Simulation summary

When Ti4CoAl3 (Cm) is calculated with HISS, the density of states within about 0.2 eV of the Fermi level is 0.452 states/eV per atom. We ran r2SCAN meta-GGA on SrPdAgGa2 (I-4m2) and found that its unscreened plasma energy of free electrons is 5.46 eV, its lowest plasmon is 11.41 eV, its plasmonic quality −ε1/ε2 at 633 nm is 0.78, its sunlight absorbed by an opaque piece is 30 %, its daylight through a 10 nm film is 36 % and its width of hyperbolic range is 0.00 eV. We ran HSE06 hybrid DFT on CdMn2Br6 (C2/m) and found that its theoretical band gap is 4.03 eV. When LaMg2NbN4 (Pmn21) is calculated with r2SCAN meta-GGA, the largest longitudinal e is 1.12 C/m², the largest longitudinal d is 14.3 pC/N, the largest shear d is 18.3 pC/N, the size of hydrostatic d is 1.2 pC/N, the largest longitudinal g is 89.3 mV m/N and the largest thickness coupling k2 is 5.3 %. We ran r2SCAN meta-GGA on YPd3S4 (Pm-3n) and found that its interband ε2 (3 eV) is 9.7 and its interband ε2 (5 eV) is 7.5. We ran r2SCAN meta-GGA on Ba2RhSbO6 (Fm-3m) and found that its interband onset is 2.35 eV, its sunlight absorbed by an opaque piece is 83 %, its daylight through a 10 nm film is 83 % and its mean interband ε2 from 800 to 2500 nm is 0.49. We ran r2SCAN meta-GGA on barium fluorotitanate (R-3m) and found that its theoretical band gap is 5.05 eV. When Rb3Bi3USe8 (R-3m) is calculated with r2SCAN+rVV10, the mean electron mass is 9.30 m_e. When LiUBr2Cl4 (C2) is calculated with r2SCAN+rVV10, the electrons per atom (filled shells, U 6d) is 2.5, the electrons per atom (filled shells, U 5f) is 2.7, the band centre from the valence band top (filled shells, U 5f) is -1.10 eV, the electrons per atom (filled shells, Br 4p) is 5.2, the band centre from the valence band top (filled shells, Br 4p) is -1.60 eV and the electrons per atom (filled shells, Cl 3p) is 5.3. When Mg4SSe2Te (C222) (-1.6% uniaxial strain along [001]) is calculated with DFT (PBEsol), the mean electron mass is 0.20 m_e. When TlCaFe2Br8 (P1) is calculated with HSE06 hybrid DFT, the theoretical least direct gap is 2.35 eV and the theoretical band gap with spin-orbit coupling is 1.43 eV. We ran HSE06 hybrid DFT on Rb3Mo10O30 (C2/m) and found that its theoretical gap of one spin is 0.46 eV. When hexagonal tungsten monocarbide (P-6m2) (ε_[0001] = +2.4%, uniaxial) is calculated with HSE06 hybrid DFT, the lowest optical phonon at the zone centre (negative if imaginary) is 532.7 cm⁻¹. When ZrNb2C2 (Immm) is calculated with r2SCAN meta-GGA, the states at the Fermi level per eV per atom of its element (Zr 4d) is 0.29, the states at the Fermi level per eV per atom of its element (Nb 4d) is 0.48 and the states at the Fermi level per eV per atom of its element (C 2p) is 0.067. We ran r2SCAN meta-GGA on Ta2Co2AlSb (I-42d) and found that its largest shear thickness coupling k2 is 1.8 %, its largest clamped film e31f is 0.80 C/m² and its largest harvesting figure is 2.4 GPa. When PrNi4B (P6/mmm) is calculated with r2SCAN meta-GGA, the elastic constant (C11) is 264 GPa, the elastic constant (C12) is 109 GPa, the elastic constant (C13) is 104 GPa, the elastic constant (C33) is 291 GPa and the elastic constant (C44) is 67.7 GPa. We ran Boltzmann equation in PET-MAD, on a structure that the potential relaxed and DFT didn't on Ti2NiPtGe2 (P-4m2) (temperature: 300) and found that its share of the lattice thermal conductivity that is tunnelling between modes at 300 K by the Boltzmann equation in a learned potential is 0.57 %, its share of the heat-carrying phonons' scattering that is by four-phonon collisions at 300 K by the Boltzmann equation in a learned potential is 2.8 %, its free path beyond which half of the heat is carried at 300 K by the Boltzmann equation in a learned potential is 81.9 nm, its lattice thermal conductivity along a at 300 K by the Boltzmann equation in a learned potential is 12.74 W/(m K), its lattice thermal conductivity along b at 300 K by the Boltzmann equation in a learned potential is 12.74 W/(m K) and its lattice thermal conductivity along c at 300 K by the Boltzmann equation in a learned potential is 10.37 W/(m K). We ran r2SCAN with spin–orbit coupling on C10H8Cl2N2S2Si (P-1) and found that its valence spin splitting is 0.00 meV, its valence spin splitting coefficient α is 0.00 eV Å, its conduction spin splitting is 0.00 meV and its conduction spin splitting coefficient α is 0.00 eV Å. We ran r2SCAN meta-GGA on YRhSi (Pnma) and found that its rms displacement at 298 K (Si, a) is 0.072 Å, its rms displacement at 298 K (Si, b) is 0.070 Å and its rms displacement at 298 K (Si, c) is 0.090 Å. We ran r2SCAN+rVV10 with HSE06 band edges on Fm-3m CaTe(100) on P42/mnm SnO2(100) and found that its valence offset (film less substrate) is 3.52 eV and its conduction offset (film less substrate) is 2.70 eV. When RbTlAsS3 (C2/m) is calculated with r2SCAN+rVV10, the field gradient Vzz (Rb) is 0.77 ×10²¹ V/m², the field gradient's asymmetry (Rb) is 0.74, the quadrupole coupling size (Rb) is 2.48 MHz, the highest NQR line (Rb) is 1.35 MHz, the field gradient Vzz (Tl) is 13.4 ×10²¹ V/m² and the field gradient's asymmetry (Tl) is 0.82. We ran DFT (PBEsol) on Sr2PtIn6 (P-3m1) (remark: without LO-TO splitting) and found that its top optical phonon is 158 cm-1. We ran SevenNet-l3i5 (machine-learned potential) on CaMnSi2O6 (R-3) (ε_[11-20] = -1%, uniaxial) and found that its volume is 13.2 Å³/atom. When unstrained CaMnSi2O6 (C2/c) is measured, the volume is 11.65 Å³/atom (diffraction). We ran DFT-LDA on RbKNaAs (P63mc) and found that its volume is 31.3 Å³/atom. When Sr2HgSbAs (Cmc2_1) is calculated with r2SCAN+rVV10 shifted to the HSE06 gap, the refractive index at long wavelengths is 3.55, the electronic permittivity is 12.6, the refractive index at 589 nm is 3.93, the birefringence at long wavelengths is 0.485, the birefringence at 589 nm is 0.699 and the onset of direct absorption at 1 per μm is 0.54 eV. We ran r2SCAN meta-GGA on Ba3MgSi2 (Ibam) and found that its vibrational free energy (50 K) is 23 meV/atom, its vibrational free energy (100 K) is 16 meV/atom, its vibrational free energy (200 K) is -10 meV/atom, its vibrational free energy (298 K) is -48 meV/atom, its vibrational free energy (600 K) is -207 meV/atom and its vibrational free energy (1000 K) is -478 meV/atom. When Cu2MgSiSe3S (Cm) is calculated with r2SCAN meta-GGA, the quadrupole coupling size (S) is 17.4 MHz and the highest NQR line (S) is 8.74 MHz. When Y2FeCoGe4 (C2) (under biaxial strain of +2.25% in the (001) plane) is calculated with r2SCAN meta-GGA, the volume is 18.0 Å³/atom. When Mg2Al3B10 (P6/mmm) is calculated with r2SCAN meta-GGA (remark: metallic, and in good metals electrons carry most of the heat), the bulk over shear modulus is 1.46, the longitudinal sound speed is 10.8 km/s, the transverse sound speed is 6.48 km/s, the mean sound speed is 7.17 km/s, the Debye temperature is 1034 K and the minimum lattice thermal conductivity is 3.1 W/(m K). When Fe2Co2Si (R-3m) is calculated with HSE03, the density of states within about 0.2 eV of the Fermi level is 0.325 states/eV per atom, the spin polarisation near the Fermi level is -23.05 % and the largest spin moment on one atom is 2.951 μB. We ran revTPSS on the (110) surface of La2STe2 (Cmc2_1) (slab thickness = 8.7 Å) (remark: doubtful: it includes the strain energy of another functional's geometry) and found that its surface energy is 0.65 J/m2. When nickel digermanide (C2/m) is calculated with DFT-LDA (remark: doubtful: it includes the strain energy of another functional's geometry), the energy of formation is -0.17 eV/atom.